Laboratory data

Experiments find that CeB6 (simple cubic, Pm-3m, 7 atoms per cell) has a volume of the conventional unit cell of 71.02 Å³.
Experiments find that TePd (P63/mmc, 4 atoms per cell, diffraction) has a volume of the conventional unit cell of 84.68 Å³.
Experiments find that FeSb (NiAs type, P63/mmc, Z = 2, 298 K) has a volume of the conventional unit cell of 73.81 Å³.
Experiment gives Fe3GeTe2 (hexagonal, P63/mmc, Z = 2) a volume of the conventional unit cell of 229.8 Å³.
Experiments find that Na2VPO6 (P21/c, Z = 4, 296 K, diffraction) has a volume of the conventional unit cell of 542.9 Å³.
Experiments find that MnH6C2O7 (Pcca, 64 atoms per cell, 292 K, diffraction) has a volume of the conventional unit cell of 679.6 Å³.
Experiments find that NH10SnC3Br3 (P21, Z = 2, diffraction) has a volume of the conventional unit cell of 518.8 Å³.
Experiments find that K2PdBr4 (P4/mmm, 7 atoms per cell, X-ray diffraction) has a volume of the conventional unit cell of 236.5 Å³.
Experiments find that NiS (millerite, R3m, hexagonal axes, 18 atoms per cell) has a volume of the conventional unit cell of 251.8 Å³.
Experiments find that MnB2W2 (P4/mbm, 10 atoms per cell, diffraction) has a volume of the conventional unit cell of 105.8 Å³.
Experiments find that Si3Os2 (P-4c2, 20 atoms per cell, diffraction) has a volume of the conventional unit cell of 275 Å³.
Experiments find that Hg7Cl2O3 (Pbcm, Z = 4, diffraction) has a volume of the conventional unit cell of 1060 Å³.